Crystal & Symmetry & System & Functional & Remark & Result & measured \\
\hline
PdNbSe & P213 & - & AM05 & - & calculated band-gap energy 0.0 eV & - \\
Ag4SnP10 & R3m & - & r2SCAN + spin-orbit coupling & The undoped crystal's own electrons and holes change the coefficient by 10 μV/K or more up to 10²⁰ per cm³ at 300 K, up to 10²⁰ at 600 K and up to 10²⁰ at 900 K, and the second set's often at heavier doping and lower temperature too. Those values, of which some even have their sign reversed, hang on the overlap, and on giving electrons and holes the same relaxation time. r2SCAN can close a real gap. HSE06 gives these bands no gap & σ/τ at zero doping and T = 300 K 8.4 ×10¹⁸ per Ω m s; σ/τ at zero doping and T = 600 K 9.2 ×10¹⁸ per Ω m s; σ/τ at zero doping and T = 900 K 11 ×10¹⁸ per Ω m s & - \\
beta′-As2Te3 & P2_1/m & holes & r2SCAN + spin-orbit coupling & The undoped crystal's own electrons and holes change the coefficient by 10 μV/K or more up to 10¹⁹ per cm³ at 600 K and up to 10²⁰ at 900 K, and the second set's often at heavier doping and lower temperature too. Those values, of which some even have their sign reversed, hang on the gap, and on giving electrons and holes the same relaxation time. r2SCAN usually makes a gap too narrow. In the DFT code and without spin-orbit coupling, HSE06 gives these bands a gap of 0.62 eV & thermopower at 600 K for a doping level of 1e+18 cm⁻³ 28 μV/K; thermopower at 600 K for a doping level of 1e+19 cm⁻³ 299 μV/K; thermopower at 600 K for a doping level of 1e+20 cm⁻³ 202 μV/K; thermopower at 600 K for a doping level of 1e+21 cm⁻³ 80 μV/K & - \\
MnSnSe3 & P2_1/m & - & r2SCAN+rVV10 & - & V_zz at the Mn nucleus -0.94 ×10²¹ V/m²; Mn quadrupolar asymmetry parameter η_Q 0.36; magnitude of e²qQ/h at the Mn site 7.52 MHz; highest zero-field quadrupole resonance frequency of the Mn nuclei 2.20 MHz; V_zz at the Sn nucleus -3.58 ×10²¹ V/m²; Sn quadrupolar asymmetry parameter η_Q 0.89 & - \\
Ti2Ni2Cu2GaAl & P-4m2 & - & r2SCAN meta-GGA & - & L* value 72; redness (a*) -3; b* coordinate in CIELAB colour space 0.00; C* 3 & - \\
RhGaSn3 & C2/m & - & r2SCAN meta-GGA & - & avg. Bader vol. (Rh) 20.4 Å³; avg. Bader vol. (Ga) 17.6 Å³; avg. Bader vol. (Sn) 24.3 Å³ & - \\
TiNbNi2Zn2 & P-3m1 & +1.5% biaxial strain in the (0001) plane & SevenNet-l3i5 (machine-learned potential) & - & mean atomic volume 14 Å^3/atom & - \\
Zr3Al & Pmmn & - & HSE06 hybrid DFT & doubtful: it includes the strain energy of another functional's geometry & formation energy -0.3 eV per atom & - \\
Mg8Bi & I4/mmm & - & r2SCAN meta-GGA & - & Fermi-level density of states 0.39 per eV per atom & - \\
SiGe(110)/CuInSe2(110) & - & - & r2SCAN+rVV10 & - & ideal work of separation 1.66 J/m²; minimum distance across the interface d_min 2.35 Å; dipole-induced potential shift at the interface 0.220 eV & - \\
Sr2Ir3Ge5 & Ibam & 193Ir Mössbauer spectrum & r2SCAN meta-GGA & - & ⟨δ⟩ relative to Ir metal -0.08 mm/s & - \\
Tl2YSb4O12Cl & R-3 & - & r2SCAN+rVV10 & - & magnetization M 0.0 Bohr magnetons per atom & - \\
Na3NpF7 & Cm & - & r2SCAN+U & - & energy above the ground-state hull 32 meV atom⁻¹; volumetric mass density 4.41 g/cm3 & - \\
Sr2MgMoO6 & I4/m & Mg on Sr's site & DD-RSH-CAM & - & (+3/+2) defect level above the top of the valence band 1.61 eV; (+3/+2) defect level below the bottom of the conduction band 3.03 eV; (+2/0) defect level above the top of the valence band 2.06 eV; (+2/0) defect level below the bottom of the conduction band 2.58 eV & - \\
C28H34CdN6O10 & P-1 & - & r2SCAN+rVV10 & - & K_0 19 GPa & - \\
Sr2ZnAl7 & P-4m2 & - & DFT (PBEsol) & - & mean atomic volume 21 Å^3/atom & - \\
Ba3Sr2Al5Sn & P-6m2 & - & r2SCAN meta-GGA & - & mean Bader charge on barium atoms 1.09 e; mean Bader charge on strontium atoms 1.26 e; mean Bader charge on aluminum atoms -0.73 e; mean Bader charge on tin atoms -2.15 e & - \\
ScSb & P4/mmm & - & r2SCAN meta-GGA & - & mean atomic volume 24 Å^3/atom & ScSb (Fm-3m): volume = 25.05 Å³/atom (diffraction) \\
CsNaMg2As2 & P4mm & - & r2SCAN meta-GGA & doubtful & static dielectric constant ε_0 12 & - \\
CsCoCrF6 & C2/m & - & r2SCAN+U shifted to the HSE06 gap & - & n(589 nm) at 6° from c 1.54; n(589 nm) nearly ⊥ bc 1.56; refractive index for 589 nm light polarised parallel to the b-axis 1.56 & - \\
BaAu2InSn & P4/nmm & - & DFT (PBEsol) & - & formation energy -0.6 eV per atom & - \\
Cs6AuH2Br3 & C2/m & - & r2SCAN+rVV10 & - & ΔE(VB1–VB2) 0.01 eV & - \\
In3Se2 & C2/m & - & r2SCAN+SOC & - & electronic density of states near the Fermi level (within about 0.4 eV) 0.249 states/eV per atom & - \\
Y2Pt4AgGa3 & P-4m2 & - & r2SCAN meta-GGA & - & resistivity–mean free path product along the worst axis 20.1 ×10⁻¹⁶ Ω m² & - \\
PtAu2In2Bi2 & C2/m & - & r2SCAN+rVV10 & - & free-carrier plasma frequency 5.11 eV; rms band velocity at the Fermi level 8.77 ×10⁵ m/s; figure of merit ρ_0λ 17.2 ×10⁻¹⁶ Ω m²; minimum plasma frequency 4.22 eV; ω_p,max 5.88 eV; ρ_0λ along the best axis 13.8 ×10⁻¹⁶ Ω m² & - \\
Sr3Nb4O12 & Im-3 & (211) surface, ending in O (out of 3 O) over O & r2SCAN meta-GGA & - & work function 3.0 eV & - \\
Hf3NiRh2InAl2 & Amm2 & - & r2SCAN meta-GGA & - & C11 173 GPa; C12 146 GPa; C13 134 GPa; C22 244 GPa; C23 99.5 GPa; C33 252 GPa & - \\
ordered Ba0.375Sr0.125Ca0.5 & Im-3m & - & r2SCAN meta-GGA & - & volumetric mass density 2.57 g/cm3; energy above the convex hull of competing phases 28 meV atom⁻¹; E_coh 2.01 eV per atom; total density of states (TDOS) at E_F 0.56 per eV per atom & - \\
HgAlSbTe & Pmm2 & - & r2SCANh & - & calculated band-gap energy 0.5 eV & - \\
BaO(100) grown on BaS(100) & - & - & r2SCAN+rVV10 with HSE06 band edges & - & valence band step from BaS to BaO -0.155 eV; conduction band step from BaS to BaO 0.00615 eV & - \\
NiSe6IBr & P1 & - & DFT-LDA & - & calculated band-gap energy 0.2 eV & - \\
ordered Sr0.5Ca0.5O & I4_1/amd & O self-interstitial & r2SCAN with HSE06 band edges & - & 0–0 transition energy for hole capture starting from charge state -2 3.00 eV; relaxation energy for hole capture in charge state -2 1.36 eV; average phonon energy ⟨ħω⟩ for hole trapping at a defect of charge -2 43 meV; lower limit of the Huang-Rhys parameter for hole capture at q = -2 31.7; classical energy barrier for hole capture by multiphonon emission at charge -2 0.50 eV; vertical emission energy for radiative hole capture by the -2 state 1.64 eV & - \\